DFT results

crystal	space group	case	functional	remark	result	observed
tetragonal potassium uranate (K2UO4)	I4/mmm	-	HSE	-	theoretical max. energy gap near EF 3.945 eV; theoretical energy separation between the highest filled and lowest empty states 3.945 eV	-
Ba2Ca2PBiO	I4mm	neutral P vacancy, 35-atom cell	HSE	-	theoretical max. energy gap near EF 0.294 eV; theoretical energy separation between the highest filled and lowest empty states 0.000 eV	-
tetragonal perovskite strontium hafnate	-	Ir replacing Sr (Ir_Sr), 1-in-6 replacement	LDA	-	theoretical max. energy gap near EF 1.089 eV; theoretical energy separation between the highest filled and lowest empty states 0.000 eV	undoped SrHfO3 (cubic perovskite, Pm-3m): band gap 6.1 eV
monoclinic ordered CdSe0.375Te0.625	Cm	Zn replacing Cd (Zn_Cd) (site 5 of 5), 1-in-16 replacement	HSE	-	theoretical max. energy gap near EF 1.380 eV; theoretical energy separation between the highest filled and lowest empty states 1.380 eV	-
Pb8Se5Te3	P2/m	Al substituting for Pb (site 3 of 4), 1 in 16	BEEF-vdW	-	theoretical max. energy gap near EF 0.502 eV; theoretical energy separation between the highest filled and lowest empty states 0.000 eV	-
monoclinic PdSnSe3	C2/m	neutral Pd monovacancy (V_Pd), 30 atoms per supercell	TASK	-	theoretical max. energy gap near EF 0.595 eV; theoretical energy separation between the highest filled and lowest empty states 0.254 eV	-
monoclinic Pb3SnS4	P21/m	neutral Sn monovacancy (V_Sn), 32 atoms per supercell	HSE	-	theoretical max. energy gap near EF 0.726 eV; theoretical energy separation between the highest filled and lowest empty states 0.726 eV	-
tetragonal ordered Mg0.5Cd0.25Zn0.25O	P4/mmm	-	PBE0	-	theoretical max. energy gap near EF 2.880 eV; theoretical energy separation between the highest filled and lowest empty states 2.880 eV	-
rhombohedral BaCa2As2O8	R-3	-	HSE	-	theoretical max. energy gap near EF 5.885 eV; theoretical energy separation between the highest filled and lowest empty states 5.885 eV	-
trigonal Sn3Br2I4	P-3m1	Ag replacing Sn (Ag_Sn) (next to 3 Br and 3 I), 1-in-12 replacement	HSE	-	theoretical max. energy gap near EF 2.320 eV; theoretical energy separation between the highest filled and lowest empty states 0.000 eV	-
rhombohedral Ga6AlSb7	R3	-	PBE0	-	theoretical max. energy gap near EF 1.719 eV; theoretical energy separation between the highest filled and lowest empty states 1.719 eV	-
cubic lithium orthotantalate (Li3TaO4)	I-43m	neutral O monovacancy (V_O) (next to 3 Li and 3 Ta), 32 atoms per supercell	DD-r2SCANH	doubtful	theoretical max. energy gap near EF 3.714 eV	undoped Li3TaO4 (alloy, Fm-3m): band gap 4.65 eV
InPO4	I41/amd	Sn substituting for In, 1 in 6	DD-RSH-CAM	-	theoretical max. energy gap near EF 3.649 eV; theoretical energy separation between the highest filled and lowest empty states 0.000 eV	undoped InPO4 (orthorhombic, Cmcm): band gap 4.5 eV
orthorhombic LiH2SeI	Pmma	-	PBEsol+D3(BJ)	-	theoretical max. energy gap near EF 3.341 eV; theoretical energy separation between the highest filled and lowest empty states 3.341 eV	-
monoclinic MgZn5S3Se3	Cm	neutral S monovacancy (V_S) (next to 4 Zn), 36 atoms per supercell	LDA	-	theoretical max. energy gap near EF 1.519 eV; theoretical energy separation between the highest filled and lowest empty states 1.519 eV	-
cubic calcium pyroniobate (Ca2Nb2O7)	Fd-3m	Au replacing Nb (Au_Nb), 1-in-8 replacement	GAM	-	theoretical max. energy gap near EF 0.711 eV; theoretical energy separation between the highest filled and lowest empty states 0.037 eV	undoped Ca2Nb2O7 (phase not stated): band gap 4.3 eV (powder)
anatase (titania)	-	Ge replacing O (Ge_O), 1-in-20 replacement	ωB97X	doubtful	theoretical max. energy gap near EF 5.512 eV	undoped TiO2 (anatase, I41/amd): band gap 3.2 eV (bulk value)
tetragonal ordered HgS0.25Se0.25Te0.5	I-42m	neutral Te monovacancy (V_Te), 32 atoms per supercell	HSE	-	theoretical max. energy gap near EF 0.473 eV; theoretical energy separation between the highest filled and lowest empty states 0.473 eV	-
monoclinic strontium dialuminate (SrAl4O7)	C2/c	-	MS1	-	theoretical max. energy gap near EF 4.477 eV; theoretical energy separation between the highest filled and lowest empty states 4.477 eV	SrAl4O7 (C2/c): optical gap 5.11 eV (powder, doped with 15% Dy3+, combustion synthesis, UV absorption)
rhombohedral ZnIrF6	R-3	neutral Ir on the Zn site (Ir_Zn), 32 atoms per supercell	SOGGA	-	theoretical max. energy gap near EF 0.958 eV; theoretical energy separation between the highest filled and lowest empty states 0.000 eV	-
rutile-type silicon dioxide	-	-	HISS	-	theoretical max. energy gap near EF 9.526 eV; theoretical energy separation between the highest filled and lowest empty states 9.526 eV	optical gap 8.75 eV (single crystal, 290 K, optical absorption threshold)
cubic K2FeO6I	Fm-3m	neutral Fe monovacancy (V_Fe), 40 atoms per supercell	HSE	not the ground state; doubtful	theoretical max. energy gap near EF 1.133 eV	-
langasite-type Ba3Ga3Si2TaO14	-	-	HSE	-	theoretical max. energy gap near EF 5.625 eV; theoretical energy separation between the highest filled and lowest empty states 5.625 eV	-
trigonal CsYSnCl6	P312	Se replacing Cl (Se_Cl), doped with 16.7% selenium	r2SCAN0	-	theoretical max. energy gap near EF 2.766 eV; theoretical energy separation between the highest filled and lowest empty states 1.808 eV; total spin magnetic moment of the cell 1 Bohr magnetons; largest local magnetic moment (spin contribution) 0.265 Bohr magnetons	-
sinoite (disilicon dinitride oxide)	-	Ru replacing Si (Ru_Si), doped with 25% ruthenium	mTASK	-	theoretical max. energy gap near EF 1.450 eV; theoretical energy separation between the highest filled and lowest empty states 1.450 eV	-
triclinic In4Al2P5Sb	P1	-	vdW-DF3-opt2	-	theoretical max. energy gap near EF 0.498 eV; theoretical energy separation between the highest filled and lowest empty states 0.498 eV	-
orthorhombic ZnAlNO	Pca21	-	B1WC	-	theoretical max. energy gap near EF 3.494 eV; theoretical energy separation between the highest filled and lowest empty states 3.494 eV	-
ilmenite cadmium metastannate	-	F replacing O (F_O), 1-in-24 replacement	HSE	-	theoretical max. energy gap near EF 2.414 eV; theoretical energy separation between the highest filled and lowest empty states 0.000 eV	undoped CdSnO3 (ilmenite, R-3): band gap 3.07 eV
tetragonal zinc silicate (Zn2SiO4)	I-42d	Cu replacing Si (Cu_Si), 1-in-4 replacement	vdW-DF-cx	-	theoretical max. energy gap near EF 1.929 eV; theoretical energy separation between the highest filled and lowest empty states 0.167 eV	undoped Zn2SiO4 (willemite, R-3): band gap 5.4 eV
Hg2Zn2OF6	Fd-3m	neutral Ar interstitial, 44-atom cell	AM05	-	theoretical max. energy gap near EF 0.829 eV; theoretical energy separation between the highest filled and lowest empty states 0.829 eV	-
MgZnHfO4	Imma	-	HSE	-	theoretical max. energy gap near EF 5.068 eV; theoretical energy separation between the highest filled and lowest empty states 5.068 eV	-
zircon-type BVO	-	Ni replacing Bi (Ni_Bi), 1-in-8 replacement	HSE	doubtful	theoretical max. energy gap near EF 1.508 eV	-